Compound & Space group & Case & Method & Volume [Å3/atom] & experiment \\
\hline
BeCu$_2$Cl$_4$ & I$\bar{4}$2m & external pressure of 8 GPa & HSE03 & 17.4 & - \\
KNa2SbO4 & I-42m & - & HSE06 & 16.7 & - \\
SnPt$_2$S$_3$Se$_3$ & P3m1 & -2.4% isotropic strain within the (0001) plane & r²SCAN+D3(BJ)-ATM & 21.4 & - \\
RbCrVCl$_6$ & P$\bar{3}$1c & +0.5% isotropic strain within the (0001) plane & HSE06 & 28.7 & - \\
PbS$_2$ & I4/mcm & +3.6% uniaxial deformation along [100] & r²SCANh & 23.9 & - \\
ordered Ag$_3$Ta$_{0.5}$Nb$_{0.5}$Te$_4$ & P$\bar{4}$m2 & - & r²SCAN+rVV10 & 31.9 & - \\
diopside-type CaMgGe$_2$O$_6$ & - & - & r2SCAN & 11.9 & - \\
TiAgZnIn & P4mm & - & PBEsol & 16.9 & - \\
Co$_3$Nb$_2$O$_8$ & P$\bar{1}$ & - & HSE06 & 11.1 & - \\
La2Rh3Pt & R-3m & - & PBEsol & 18.4 & - \\
Fe$_3$OF$_5$ & Cmmm & - & r²SCAN+U & 11.8 & - \\
Mn$_3$Rh$_5$B$_2$ & P4/mbm & - & r2SCAN & 12.6 & - \\
Ba$_8$Pd$_3$Pt & R$\bar{3}$m & - & r²SCAN+rVV10 & 44.5 & - \\
GaAs & - & - & vdW-DF2 & 26.0 & volume = 22.59 Å³/atom (diffraction) \\
CoGa$_3$ & P4$_2$/mnm & - & r2SCAN & 15.3 & volume = 15.60 Å³/atom (diffraction) \\
La$_2$Ru$_3$IrGe$_4$ & P$\bar{4}$m2 & - & r2SCAN & 18.8 & - \\